Calculated properties

compound & symmetry & case & theory & remark & result & experiment \\
\hline
ordered ScHf0.5Ti0.5As2 & P2/m, monoclinic & - & DFT (r2SCAN) & - & mean energy of the filled arsenic 4s states measured from the Fermi level -11.56 eV; number of 4p electrons per arsenic atom in filled states 4.0; mean energy of the filled arsenic 4p states measured from the Fermi level -3.55 eV & - \\
Gd2LuSbO7 & Imma & - & DFT (r2SCAN) & - & energy above the convex hull 8 meV/atom; cohesion energy 6.33 eV per atom; mass density 8.14 g/cm3; formation energy per atom including spin-orbit coupling -3.158 eV per atom & - \\
LiNiZnGa intermetallic & F-43m, cubic & - & DFT (r2SCAN) & - & Fermi-level density of states 0.32 per eV per atom & - \\
HfMoZr4N6 (hafnium molybdenum zirconium nitride) & Pm, monoclinic & - & DFT (r2SCAN) & - & VRH shear modulus G 146.0 GPa; VRH Young's modulus 371.2 GPa; Poisson's ratio from the Hill-averaged bulk and shear moduli 0.272; longitudinal sound velocity v_l (polycrystalline) 7.361 km/s; polycrystalline transverse sound velocity 4.123 km/s; Debye temperature (elastic) 602.6 K & - \\
P6/mmm TiB2(0001) on P63/mmc Ti(0001), fit 2 & - & - & r2SCAN+rVV10 & - & work of separation 9.46 J m⁻²; minimum interfacial distance 2.34 Å; work function of TiB2 minus that of Ti 1.65 eV & - \\
SrNiBi2 intermetallic & P4/nmm, tetragonal & - & r2SCAN+rVV10 & - & ratio of absorption cross-section to particle volume for a small sphere suspended in water at wavelengths of 400 to 700 nm 29 μm²/μm³; ratio of absorption cross-section to particle volume for a small sphere suspended in water at wavelengths of 700 to 1350 nm 5.9 μm²/μm³ & - \\
Sr3SnSe4 (strontium tin selenide) & Pmm2, orthorhombic & n-type conduction & HSE06 + spin-orbit coupling & - & highest power factor normalised by the relaxation time at 900 K with a Seebeck coefficient of magnitude no less than 100 microvolts per K 14 ×10¹⁰ W/(m K² s) & - \\
HfNb6Mo2 intermetallic & C2/m, monoclinic & - & DFT (r2SCAN) & - & elastic modulus c46 -8.4 GPa & - \\
cubic BN & - & - & DFT (r2SCAN) & - & energy offset between the first and second valence bands 0.00 eV & - \\
C12H6KN4O2S & P21/m, monoclinic & (10-1) surface plane, outermost layer H, subsurface H, C, a half-occupied layer of H, C, H, C, CH and N, from the bulk band edges & r2SCAN+rVV10 & - & surface electron affinity (EA) 3.63 eV & - \\
HoPdIn intermetallic & P-62m, hexagonal & - & DFT (r2SCAN) & - & imaginary part of the dielectric function at 633 nm 15 & - \\
Zr4Ni3Pd intermetallic & Pmm2, orthorhombic & - & DFT (r2SCAN) & - & mean atoms-in-molecules (AIM) basin volume for Zr 14.7 Å³; mean atoms-in-molecules (AIM) basin volume for Ni 18.9 Å³; mean atoms-in-molecules (AIM) basin volume for Pd 22.4 Å³ & - \\
RhNbO4 (rhodium niobium oxide) & P2/c, monoclinic & - & DFT (r2SCAN) & - & elastic modulus c11 252 GPa; elastic modulus c12 198 GPa; elastic modulus c13 183 GPa; elastic modulus c22 343 GPa; elastic modulus c23 180 GPa; elastic modulus c33 392 GPa & - \\
LaAg3 intermetallic & Pmmn, orthorhombic & - & DFT (r2SCAN) & - & average Bader charge of La 1.52 e; average Bader charge of Ag -0.51 e & - \\
Ba3LaO4 (barium lanthanum oxide) & Pmn21, orthorhombic & - & DFT (r2SCAN) & - & mass density 5.30 g/cm3 & - \\
chalcopyrite ZnSnSb2 & - & cell and ions relaxed in r2SCAN+rVV10 & r2SCAN+rVV10 with independent particles and G0W0's gap, where absorption reaches 1 per μm & - & calculated optical gap 0.57 eV & band gap 0.4 eV (chalcopyrite, 298 K) \\
InCSO3F3 & P-1, triclinic & - & r2SCAN+rVV10 & - & energy above the convex hull 441 meV/atom; cohesion energy 4.21 eV per atom; mass density 3.14 g/cm3 & - \\
CaIrO3-type MnGeO3 & - & neutral Va_Mn center, 30-atom supercell, elemental reference states & DFT (r2SCAN) & not the ground state; doubtful: two programs disagree under PBEsol & E_form 3.59 eV & - \\
ordered HfTe1.25S0.75 & Cm, monoclinic & - & r2SCAN+rVV10 & doubtful: it includes the strain energy of another functional's geometry & E_f -1.29 eV per atom & - \\
HfGa7 intermetallic & Fm-3m, cubic & - & DFT (r2SCAN) & - & electronic density of states N(E_F) with SO coupling 0.38 per eV per atom & - \\
LaMg2Au2Zn2 intermetallic & R-3m, rhombohedral & - & DFT (r2SCAN) & - & principal EFG component V_zz at the La site -2.51 ×10²¹ V/m²; La-site field-gradient asymmetry parameter 0.00; absolute value of the nuclear quadrupole coupling constant of lanthanum 12.5 MHz; La NQR frequency ν_NQR (highest line) 2.68 MHz; principal EFG component V_zz at the Mg site 0.00 ×10²¹ V/m²; principal EFG component V_zz at the Zn site 9.56 ×10²¹ V/m² & - \\
adamite (Zn2(AsO4)(OH)) & - & - & r2SCANh & - & E_f -1.51 eV per atom & formation enthalpy -1402 kJ/mol, or -1.614 eV/atom (powder, 298.15 K, acid-solution calorimetry in 5 N HCl) \\
Bi3TaO7 & C2221 & (110) surface, ending in half a plane of O over Bi, Bi, half a plane of O and O, from the bulk band edges & DFT (r2SCAN) & - & VBM depth below vacuum 5.16 eV & - \\
NaCoF3 & Pnma & - & r2SCAN+U & - & net magnetic moment μ 0.00 μB per atom & - \\
amorphous Bi55Pb45 oxide & - & - & r2SCAN+rVV10 & a learned potential made the glass; the cells have voids; this method failed its lab check; its conductivities tend to be low & thermal conductivity (Allen-Feldman, 100 K) 0.210 W/(m·K); thermal conductivity (Allen-Feldman, 150 K) 0.269 W/(m·K); thermal conductivity (Allen-Feldman, 200 K) 0.311 W/(m·K); thermal conductivity (Allen-Feldman, 250 K) 0.339 W/(m·K); thermal conductivity (Allen-Feldman, 400 K) 0.382 W/(m·K); thermal conductivity (Allen-Feldman, 500 K) 0.394 W/(m·K) & - \\
YSn2 intermetallic & Cmcm, orthorhombic & neutral Va_Sn center, Wyckoff position 4c at (0, 0.75, 0.25), Sn-rich limit & DFT (r2SCAN) & - & E_form 1.28 eV & - \\
SrNi2In9 intermetallic & P6/mmm, hexagonal & - & DFT (r2SCAN) & - & nearest-neighbour bond length d(Ni–In) 2.52 Å; nearest-neighbour bond length d(Sr–In) 3.80 Å & - \\
PdPtSe4 (palladium platinum selenide) & Pca21, orthorhombic & - & revTPSS & - & calculated band gap E_g 0.00 eV & - \\
Ti3Co4Be7Si (titanium cobalt beryllium silicide) & Fm-3m, cubic & (111) surface plane, spin-restricted & DFT (r2SCAN) & - & E_surf 2.72 J m⁻² & - \\
CuSe6F2 & P-1, triclinic & - & r2SCAN+rVV10 & may be too low, without LO-TO splitting & ω_max 567 cm-1 & - \\
MgTi3O6 (magnesium titanium oxide) & R-3, rhombohedral & - & r2SCAN+U & - & bulk modulus K 154 GPa & - \\
La3AgO6 & P2/m & La vacancy, site 2n at 0.39 0.5 0.23 & r2SCAN with HSE06 band edges & further charges may be stable & zero-phonon energy for electron capture at a centre of charge +1 1.36 eV; lattice relaxation energy for electron capture by the +1 charge state 0.77 eV; ⟨ħω⟩ (e⁻ capture, initial q = +1) 65 meV; lower-bound estimate of the Huang–Rhys parameter S for electron trapping in charge state +1 11.8; classical barrier for electron capture by multiphonon emission at a center of charge +1 0.12 eV; PL band maximum ħω_max for radiative capture of a CBM electron in charge state +1 0.60 eV & - \\